Computed values

- SrCa₂Bi₂ in P-3m1: r²SCANh theoretical lowest direct bandgap 1.82 eV, theoretical band gap with SOC 1.48 eV, D_calc 5.10 g/cc, ΔE vs. competing phases -24 meV/atom
- SnGe(10-10) surface in P6₃/mmc, 10.1 Å thick film: PBE near-Fermi-level density of states (DOS, window half-width ≈ 0.2 eV) 0.429 states/eV per atom
- anatase TiO₂ in I4₁/amd, 4.5 GPa: GFN1-xTB (tight binding) (remark: without LO-TO splitting) maximum zone-center phonon frequency (no LO-TO splitting) 561 cm^-1 [experiment: TiO2 (anatase, I41/amd) at ambient pressure: highest zone-centre phonon 639 cm⁻¹ (powder, Raman)]
- SrCu2O2 in I41/amd: r²SCANh theoretical lowest direct bandgap 2.91 eV, D_calc 5.63 g/cc, ΔE vs. competing phases 18 meV/atom [experiment: band gap 3.3 eV (tetragonal, direct), density 5.51 g/cm³ (single crystal, direct density measurement)]
- Ba₂CuRuO₆ in I4/mmm: r2SCAN V/N 13.1 Å³ per atom
- K6CdTe4 in P63mc: r²SCAN+rVV10 formation energy per atom -1.15 eV/atom
- BiPO₄ in C222₁: r2SCAN formation energy per atom -2.04 eV/atom [experiment: BiPO4 (monoclinic, P21/c): formation enthalpy -1173 kJ/mol, or -2.026 eV/atom]
- BN in P6₃mc: r2SCAN V/N 11.3 Å³ per atom [experiment: BN (F-43m): volume 5.91 Å³/atom (diffraction)]